Computed values

Calculations on Rb$_{2}$MnSeS$_{2}$ (space group No. 12) with r²SCAN+rVV10 yield an antiferromagnetic ordering temperature of 16 K, a T$_{ord}$ (mean field) of 198 K, a Weiss temperature of -161 K, a magnon band width of 21 meV and a highest magnon speed of 12 km/s. Calculations on SrMnF$_{4}$ (space group No. 88) with r²SCAN+U yield an antiferromagnetic ordering temperature of 2.2 K, a T$_{ord}$ (mean field) of 3.4 K, a Weiss temperature of -3.7 K, a magnon band width of 0.38 meV, a highest magnon speed of 0.17 km/s and a minimum spin-wave velocity of 0.11 km/s. Calculations on MnWO4 (space group Cmcm, orthorhombic) with r²SCAN+U yield an antiferromagnetic ordering temperature of 13 K, a T$_{ord}$ (mean field) of 22 K, a Weiss temperature of -26 K, a magnon band width of 2.2 meV, a highest magnon speed of 0.90 km/s and a minimum spin-wave velocity of 0.55 km/s. Experimentally, MnWO4 (P2/c) has a Néel temperature of 13.5 K (paramagnetic to AF3 transition) and a Curie-Weiss temperature of -71.5 K (magnetic susceptibility). Calculations on FeRuSb4 (space group P2/m) with r2SCAN (remark: With all its spins parallel, the crystal lies 41 meV per spin above this order in r2SCAN, which is far less than in the model. So its spins don't follow the model, and none of these values can be relied on) yield an antiferromagnetic ordering temperature of 283 K, a T$_{ord}$ (mean field) of 488 K, a Weiss temperature of -571 K and a magnon band width of 237 meV. Calculations on RaCoTeO$_{6}$ (space group No. 5) with r²SCAN+U yield an antiferromagnetic ordering temperature of 3.8 K, a T$_{ord}$ (mean field) of 5.5 K, a Weiss temperature of -3.5 K, a magnon band width of 3.5 meV, a highest magnon speed of 1.5 km/s and a minimum spin-wave velocity of 0.66 km/s. With r²SCAN+U, we obtain for Li2CuBr4 (space group C2/m) an antiferromagnetic ordering temperature of 14 K, a T$_{ord}$ (mean field) of 33 K, a Weiss temperature of -33 K, a magnon band width of 17 meV and a highest magnon speed of 14 km/s. Calculations on BaLaMnNbO$_{6}$ (space group No. 1) with r²SCAN+U yield an antiferromagnetic ordering temperature of 8.2 K, a T$_{ord}$ (mean field) of 13 K, a Weiss temperature of -38 K, a magnon band width of 2.6 meV, a highest magnon speed of 1.9 km/s and a minimum spin-wave velocity of 0.62 km/s. With r²SCAN+U, we obtain for Li$_{2}$MnV(PO$_{4}$)$_{2}$F$_{2}$ (space group No. 2) an antiferromagnetic ordering temperature of 24 K, a T$_{ord}$ (mean field) of 41 K, a Weiss temperature of 12 K, a magnon band width of 13 meV, a highest magnon speed of 2.7 km/s and a minimum spin-wave velocity of 0.50 km/s. With r²SCAN+U, we obtain for CrTiTaO6 (space group P-31c) an antiferromagnetic ordering temperature of 15 K, a T$_{ord}$ (mean field) of 19 K, a Weiss temperature of -6.0 K, a magnon band width of 3.9 meV, a highest magnon speed of 1.4 km/s and a minimum spin-wave velocity of 1.1 km/s. Calculations on Sr3Fe2O5Cl2 (space group I4/mmm) with r2SCAN yield an antiferromagnetic ordering temperature of 550 K, a T$_{ord}$ (mean field) of 1160 K, a Weiss temperature of -1180 K, a magnon band width of 128 meV, a highest magnon speed of 46 km/s and a minimum spin-wave velocity of 0.80 km/s. In experiments on Sr3Fe2O5Cl2 (I4/mmm), the Néel temperature is 590 K (by neutron diffraction, on a powder). With r²SCAN+rVV10, we obtain for LaGd$_{3}$O$_{4}$Br$_{4}$ (space group No. 38) an antiferromagnetic ordering temperature of 2.2 K, a T$_{ord}$ (mean field) of 11 K, a Weiss temperature of -18 K, a magnon band width of 1.0 meV and a highest magnon speed of 0.22 km/s. Calculations on CsIrF$_{6}$ (space group No. 148) with r2SCAN yield an antiferromagnetic ordering temperature of 3.2 K, a T$_{ord}$ (mean field) of 4.4 K, a Weiss temperature of -4.4 K, a magnon band width of 1.2 meV and a highest magnon speed of 0.54 km/s. Calculations on FeGeF$_{4}$ (space group No. 31) with r²SCAN+U yield an antiferromagnetic ordering temperature of 6.9 K, a T$_{ord}$ (mean field) of 11 K, a Weiss temperature of -13 K, a magnon band width of 1.6 meV, a highest magnon speed of 0.64 km/s and a minimum spin-wave velocity of 0.31 km/s. Calculations on Cu[B(OH)4]Cl (space group P4/n) with r²SCAN+U yield an antiferromagnetic ordering temperature of 12 K, a T$_{ord}$ (mean field) of 23 K, a Weiss temperature of -24 K, a magnon band width of 12 meV, a highest magnon speed of 7.6 km/s and a minimum spin-wave velocity of 1.2 km/s. With r2SCAN, we obtain for TiVAl (space group P63/mmc) an antiferromagnetic ordering temperature of 1190 K, a T$_{ord}$ (mean field) of 1600 K, a Weiss temperature of -323 K, a highest magnon speed of 140 km/s and a minimum spin-wave velocity of 83 km/s. With r²SCAN+U+rVV10, we obtain for Sr2NiBr6 (space group P21/c) an antiferromagnetic ordering temperature of 3.3 K, a T$_{ord}$ (mean field) of 4.6 K, a Weiss temperature of -4.4 K, a magnon band width of 1.2 meV, a highest magnon speed of 0.95 km/s and a minimum spin-wave velocity of 0.42 km/s. Calculations on Cu$_{3}$(P$_{2}$O$_{7}$)$_{2}$ (space group No. 2) with r2SCAN yield an antiferromagnetic ordering temperature of 69 K, a T$_{ord}$ (mean field) of 135 K, a Weiss temperature of -36 K, a magnon band width of 88 meV, a highest magnon speed of 12 km/s and a minimum spin-wave velocity of 5.5 km/s. With r²SCAN+U, we obtain for TlCrMoF6 (space group C2/c) an antiferromagnetic ordering temperature of 18 K, a T$_{ord}$ (mean field) of 61 K, a Weiss temperature of 41 K, a magnon band width of 17 meV and a highest magnon speed of 1.4 km/s. Calculations on BaCoCl4 (space group I4_1/amd) with r²SCAN+U+rVV10 yield an antiferromagnetic ordering temperature of 4.9 K, a T$_{ord}$ (mean field) of 7.6 K, a Weiss temperature of -7.6 K, a magnon band width of 1.3 meV, a highest magnon speed of 1.2 km/s and a minimum spin-wave velocity of 0.67 km/s. With r2SCAN, we obtain for NiAs-type manganese(II) selenide an antiferromagnetic ordering temperature of 454 K, a T$_{ord}$ (mean field) of 596 K, a Weiss temperature of -718 K, a magnon band width of 67 meV, a highest magnon speed of 31 km/s and a minimum spin-wave velocity of 20 km/s. In the lab, MnSe (Fm-3m) shows a Néel temperature of 153 K (electrical resistance anomaly) and a Curie-Weiss temperature of -360 K. Calculations on V4Ru3Rh (space group P4/mmm) with r2SCAN yield an antiferromagnetic ordering temperature of 145 K, a T$_{ord}$ (mean field) of 245 K, a Weiss temperature of 160 K and a magnon band width of 356 meV. With r²SCAN+U, we obtain for Rb$_{3}$CaMn$_{2}$F$_{9}$ (space group No. 164) an antiferromagnetic ordering temperature of 21 K, a T$_{ord}$ (mean field) of 49 K, a Weiss temperature of -51 K, a magnon band width of 5.1 meV, a highest magnon speed of 1.9 km/s and a minimum spin-wave velocity of 0.47 km/s. Calculations on CuCoO$_{3}$ (space group No. 148) with r2SCAN yield an antiferromagnetic ordering temperature of 258 K, a T$_{ord}$ (mean field) of 313 K and a magnon band width of 110 meV.